monoclinic C<sub>7</sub>H<sub>13</sub>N<sub>3</sub>O<sub>3</sub> (space group P2<sub>1</sub>) / r2SCAN+rVV10 / computed band gap: 4.37 eV
InP (110) with an Y<sub>3</sub>Al<sub>5</sub>O<sub>12</sub> (110) overlayer / r2SCAN+rVV10 / shortest interatomic distance across the interface: 2.15 Å
orthorhombic BaTiO<sub>3</sub> (100) covered by AgInTe<sub>2</sub> (001) / r2SCAN+rVV10 with HSE06 band edges / band offset VBM(AgInTe<sub>2</sub>) − VBM(BaTiO<sub>3</sub>): 0.80 eV / band offset CBM(AgInTe<sub>2</sub>) − CBM(BaTiO<sub>3</sub>): -1.92 eV
Pb3Cd3S2Te4 (space group P4mm) / r²SCAN / computed band gap: 0.00 eV
tetragonal Be1 Mn1 O2 (space group I-42d) / r2SCAN+U / volumetric mass density: 4.21 g/cm³ / E<sub>compound</sub> − E<sub>competing</sub> phases: 64 meV per atom
monoclinic Au1 S2 Se1 Sn4 (space group P2/m) / r²SCAN / V<sub>zz</sub> at the Se nucleus: 6.50 ×10²¹ V/m² / EFG asymmetry parameter η at the Se site: 0.13
tetragonal Ni3 Pt4 V1 (space group I4/mmm) / r²SCAN / magnetization: 0.23 T / spin polarization of the density of states at the Fermi level: -65 %
hcp calcium / PBEsol (remark: without LO-TO splitting) / highest-frequency Γ mode without LO–TO splitting: 153 cm-1
orthorhombic dicesium disulfide (space group Immm), conduction-band electrons / r2SCAN + spin-orbit coupling / thermoelectric power at 900 K and a carrier density of 1e+18 cm⁻³: -657 uV/K / thermoelectric power at 900 K and a carrier density of 1e+19 cm⁻³: -459 uV/K / thermoelectric power at 900 K and a carrier density of 1e+20 cm⁻³: -265 uV/K / thermoelectric power at 900 K and a carrier density of 1e+21 cm⁻³: -102 uV/K
tetragonal Au2 Mg1 Si1 Sr1 (space group I-4m2) / r²SCAN / V<sub>zz</sub> at the Sr nucleus: 4.13 ×10²¹ V/m² / EFG asymmetry parameter η at the Sr site: 0.00 / size of the Sr NMR quadrupolar coupling C<sub>Q</sub>: 30.5 MHz / highest NQR transition frequency for Sr: 5.08 MHz / V<sub>zz</sub> at the Mg nucleus: 0.84 ×10²¹ V/m² / EFG asymmetry parameter η at the Mg site: 0.00
orthorhombic Ge1 Ir1 Ni14 (space group Amm2) / r²SCAN / ω<sub>p</sub>: 3.78 eV / r.m.s. Fermi speed: 2.36 ×10⁵ m/s / resistivity–mean free path product (ρλ): 10.5 ×10⁻¹⁶ Ω m² / minimum plasma energy ħω_p: 3.49 eV / ω<sub>p</sub>,max: 4.18 eV / resistivity scaling figure of merit ρλ for the best axis: 9.09 ×10⁻¹⁶ Ω m²
orthorhombic Ag1 Al1 Se1 Te1 (space group I2<sub>1</sub>2<sub>1</sub>2<sub>1</sub>), at 300 kelvin / r2SCAN+rVV10 / force from third-order IFCs as % of that from second-order IFCs at classical thermal displacements: 22 / percentage of the inverse lifetime of heat-carrying phonons due to four-phonon collisions: 33 / percentage of lattice thermal conductivity from wave-like tunnelling: 18
LiCuSe (space group P63/mmc) / SevenNet-l3i5 (machine-learned potential) / average volume per atom: 17.1 Å³/atom
Ca2AuPd (space group Fm-3m) / r²SCAN / average volume per atom: 22.5 Å³/atom
Bi6Se4S2Te3 (space group C2/m) / HSE06+D3 / computed minimum direct band gap: 1.547 eV / total energy with respect to the Cm-ordered phase: -0.095 meV per atom
monoclinic La2 Pt1 Si2 (010) (space group C2/m), 8.6-Å-thick slab / r²SCAN / computed band gap: 0.00 eV
Pm-3m Ba3SnO(100) on Pa-3 RuS2(100) / r2SCAN+rVV10 with HSE06 band edges (remark: this method failed a lab check: a barrier's change between two metals on one substrate) / Schottky barrier to the conduction band: 0.13 eV / Schottky barrier to the valence band: 1.62 eV
tetragonal Co3 Ga2 Mg1 (space group P4/mmm) / r²SCAN / R at λ = 450 nm: 48 % / R at λ = 550 nm: 52 % / R at λ = 633 nm: 53 % / R at λ = 650 nm: 54 %
cubic magnesium nitrate (space group Pa-3) / r2SCAN shifted to the HSE06 gap / direct absorption onset at α = 10 μm⁻¹: 6.88 eV / direct absorption coefficient at 589 nm: 0.00 per μm / maximum theoretical PV efficiency for a 0.5-micrometer-thick absorber (direct absorption only): 0.0 %
tetragonal Ge4 Ir3 Mg1 Y2 (space group P-4m2) / r²SCAN / maximum ρλ over the transport axes: 39.8 ×10⁻¹⁶ Ω m²
monoclinic Hf1 K2 Li2 S4 (space group C2/m), [010], [001] shear strain component = +1.12% / DD-RSH-CAM / computed minimum direct band gap: 3.214 eV
monoclinic Co3 Ni1 P4 (space group Pm) / r²SCAN / V<sub>zz</sub> at the Ni nucleus: -2.07 ×10²¹ V/m² / EFG asymmetry parameter η at the Ni site: 0.29 / size of the Ni NMR quadrupolar coupling C<sub>Q</sub>: 8.12 MHz / highest NQR transition frequency for Ni: 4.12 MHz
MgTa3B8 (space group P6/mmm), spin-orbit: if heavy / the Boltzmann equation for a metal (r2SCAN, scaled by Ziman's formula, with PBEsol's spin-orbit correction) / phonon-limited resistivity at 77 K from the Ziman formula (r2SCAN, including any spin-orbit correction): 2.10 uOhm cm
monoclinic Ca1 O6 Si2 V1 (space group C2/c) / HSE06 / optical permittivity ε<sub>opt</sub>: 3.07 / refraction index: 1.75 / birefringence: 0.044 / reflectivity below the band gap: 0.075 / electronic contribution to the polarizability: 11.0 Å³ per formula unit
tetragonal Au3 Mo1 Ti4 (space group P4/mmm) / r²SCAN / orbital-resolved DOS at E<sub>F</sub> for Ti 3d (eV⁻¹ per Ti atom): 1.16 / orbital-resolved DOS at E<sub>F</sub> for Mo 4d (eV⁻¹ per Mo atom): 0.60 / orbital-resolved DOS at E<sub>F</sub> for Au 5d (eV⁻¹ per Au atom): 0.13
AgSn2As3 (space group Cc) / r2SCAN+rVV10 / daylight transmittance at a film thickness of 10 nm: 39 % / LSPR quality factor −ε′/ε″ (λ = 633 nm): 0.00 / optical reflectivity at a wavelength of 633 nm: 38 % / polarised reflectance contrast ΔR at 633 nm: 4 points
CdCl<sub>2</sub>/GaS bilayer / r2SCAN+rVV10 with HSE06 band edges (remark: this method failed a lab check: barrier for holes) / band offset VBM(GaS) − VBM(CdCl<sub>2</sub>): 2.12 eV
rhombohedral gallium(II) sulfide (space group R-3m), P = 2 GPa / r2SCAN+D3(BJ) / average volume per atom: 20.5 Å³/atom [experiment: GaS (P63/mmc) at ambient pressure: volume 21.57 Å³/atom (diffraction)]
monoclinic NaBC<sub>6</sub>H<sub>3</sub>F<sub>5</sub> (space group P2<sub>1</sub>) / r2SCAN + spin-orbit coupling / SOC-induced valence-band spin splitting: 0.00 meV / spin-splitting energy ΔE (CB): 0.00 meV
tetragonal Mo1 Ru1 Ti1 (space group P4/nmm) / HSE12s / average volume per atom: 14.7 Å³/atom
monoclinic Bi7 F11 O5 (space group C2), holes / r2SCAN + spin-orbit coupling (remark: The holes are so heavy that they may hop rather than move in bands, which the calculation assumes) / thermoelectric power at 600 K and a carrier density of 1e+18 cm⁻³: 786 uV/K / thermoelectric power at 600 K and a carrier density of 1e+19 cm⁻³: 588 uV/K / thermoelectric power at 600 K and a carrier density of 1e+20 cm⁻³: 388 uV/K / thermoelectric power at 600 K and a carrier density of 1e+21 cm⁻³: 184 uV/K
orthorhombic In1 Te3 Y4 (space group Cmmm) / r2SCAN+rVV10 / maximum ρλ over the transport axes: 27.8 ×10⁻¹⁶ Ω m²